Calculated properties

- cubic germanium monotelluride (space group Fm-3m, #225): r2SCAN0 cell length a 5.950 angstrom; vs experimental value: a = 6 Å (cubic rock-salt)
- Ag2Te3Mo3O16 (space group C2): DFT (r2SCAN) cell length a 10.34 angstrom, b-axis length 11.29 angstrom, c lattice constant 7.425 angstrom; vs experimental value: b = 11.296 Å (293 K, X-ray diffraction, on the paper's own axes)
- Hf2ZrS6 (space group Cm), +2% uniaxial strain along [100]: DFT (r2SCAN) cell length a 19.12 angstrom, b-axis length 3.674 angstrom, c lattice constant 5.848 angstrom, density 5.178 g/cm3, average nearest-neighbour interatomic distance 2.527 angstrom, min. S–1NN distance 2.512 angstrom
- rock-salt calcia: hybrid DFT (HSE06) cell length a 4.799 angstrom; vs experimental value: a = 4.8 Å (cF8)
- Ga3Al3PSb5 (space group Pmm2), Te substituting for Sb (site 4 of 5), 1 in 10: DFT (r2SCAN) cell length a 4.296 angstrom, b-axis length 4.334 angstrom, c lattice constant 17.96 angstrom, ⟨d⟩ from the doped site to its 4 NNs 2.748 angstrom, ΔV_atom/V_atom 0.954 %
- Cs5P5Se12 (space group P-4, #81): rev-vdW-DF2 cell length a 13.831 angstrom, c lattice constant 7.542 angstrom; vs experimental value: a = 13.968, c = 7.546 Å (292 K, diffraction)
- WFeCo2 (space group P4/mmm, #123), Ru_Fe, 1/8 substitution: DFT (r2SCAN) cell length a 3.545 angstrom, c lattice constant 3.633 angstrom, ⟨d⟩ from the doped site to its 12 NNs 2.563 angstrom, ΔV_atom/V_atom 1.136 %
- Cd2Zn3Ga3 (space group R32, #155), (0001) biaxial strain, ε = +1%: DFT (r2SCAN) cell length a 7.300 angstrom, c lattice constant 9.292 angstrom, density 7.320 g/cm3, average nearest-neighbour interatomic distance 2.688 angstrom, min. Ga–1NN distance 2.617 angstrom, distance from Ga to its farthest first-shell neighbor 3.291 angstrom
- ScTi2N2 (space group Immm, #71): DFT (r2SCAN) cell length a 3.113 angstrom, b-axis length 4.126 angstrom, c lattice constant 9.601 angstrom, density 4.543 g/cm3, average nearest-neighbour interatomic distance 2.107 angstrom
- Rb2Ag2HfS4 (space group C222, #21), Sr_Rb, 1/8 substitution: DFT (r2SCAN) cell length a 6.059 angstrom, b-axis length 13.51 angstrom, c lattice constant 6.066 angstrom, ⟨d⟩ from the doped site to its 18 NNs 3.865 angstrom, ΔV_atom/V_atom -0.440 %
- ScTa2Al4 (space group I4/mmm, #139), Ti_Ta, 1/8 substitution: DFT (r2SCAN) cell length a 6.754 angstrom, c lattice constant 5.407 angstrom, ⟨d⟩ from the doped site to its 10 NNs 2.768 angstrom, ΔV_atom/V_atom -0.178 %
- BaPd2Sn2 (space group C2/m, #12), +1.6% strain applied along the [100] axis: DFT (r2SCAN) cell length a 11.79 angstrom, b-axis length 4.722 angstrom, c lattice constant 4.921 angstrom, density 7.650 g/cm3, average nearest-neighbour interatomic distance 2.819 angstrom, min. Pd–1NN distance 2.676 angstrom
- VAu4 (space group C2/m, #12), (100) biaxial strain, ε = +1%: DFT (r2SCAN) cell length a 9.189 angstrom, b-axis length 4.031 angstrom, c lattice constant 6.435 angstrom, density 16.26 g/cm3, average nearest-neighbour interatomic distance 2.843 angstrom, min. V–1NN distance 2.866 angstrom
- antifluorite dirubidium oxide: optB86b-vdW cell length a 6.733 angstrom; vs experimental value: a = 6.742 Å (cubic)
- Na2Zn3(SeO3)4 (space group C2/c, #15): PBE0 cell length a 12.528 angstrom, b-axis length 6.719 angstrom, c lattice constant 14.722 angstrom, ∠(a, c) 89.99 deg
- Ba3Zr2S7 (space group P42/mnm, #136): r2SCAN+D4 cell length a 7.105 angstrom, c lattice constant 25.396 angstrom; vs experimental value: a = 7.056, c = 25.371 Å (153 K, diffraction)